Calculated properties

Within vdW-DF-cx, Bi2SbS3 [P-3m1] is found to have a net magnetic moment of 0.00 μB per atom. Within DFT (r2SCAN), Ce5Li5Si4N12 [P-4b2] is found to have a net magnetic moment of 0.19 μB per atom. Within DFT (PBEsol), MnAl2TiO6 [R3] (-0.5% biaxial strain in the (0001) plane) (remark: not the ground state) is found to have a net magnetic moment of 0.50 μB per atom. Mn3MoNbP5 [P2_1/m] was studied in r2SCAN+rVV10 (remark: the magnetic order is undecided), where its net magnetic moment equals 0.00 μB per atom. Within DFT (r2SCAN), full-Heusler Co2FeGe ([110] axis strained by +2.4%, remaining dimensions unchanged) is found to have a net magnetic moment of 1.50 μB per atom. In experiments on unstrained Co2FeGe (full-Heusler, Fm-3m), the saturation moment per atom is 1.385 μB. Within DFT (r2SCAN), AlCo2La2C [Immm] is found to have a net magnetic moment of 0.00 μB per atom. Within hybrid DFT (HSE06), TiCdTeO6 [P312] is found to have a net magnetic moment of 0.00 μB per atom. Within revPBE0, ZnMn3S2Te2 [Pm] ([001], [010] shear strain component = +2.4%) is found to have a net magnetic moment of 0.00 μB per atom. Pt2SnVSe8 [C2/m] was studied in rVV10, where its net magnetic moment equals 0.12 μB per atom. V4FeSe4 [I4/m] (on the lattice of V4FeS4) was studied in DFT (PBEsol), where its net magnetic moment equals 0.22 μB per atom. Within DFT (r2SCAN), Zn15Co2Sc2 [R-3m] is found to have a net magnetic moment of 0.00 μB per atom. ZnAuNi2 [P4/mmm] (5 GPa) was studied in MVS, where its net magnetic moment equals 0.18 μB per atom.